Computed values

crystal	symmetry	system	functional	result	expt.
MnZnS2	P3m1	collinear AFM, moments changing sign from one (0001) plane to the next	DFT (r2SCAN)	largest spin moment on one atom 4.403 μB; energy relative to the ferromagnetic start -9.48 meV per Mn atom	-
pyrochlore Lu2V2O7	-	uniaxial [110] strain of +1.2%	hybrid DFT (HSE06)	largest spin moment on one atom 0.880 μB; energy relative to the unstrained cell 1.218 meV/atom; uniaxial stress, positive in tension 2.944 GPa	unstrained Lu2V2O7 (Fd-3m): ordered moment = 0.95 μB (powder, for V, 5 K, SQUID saturation moment per V)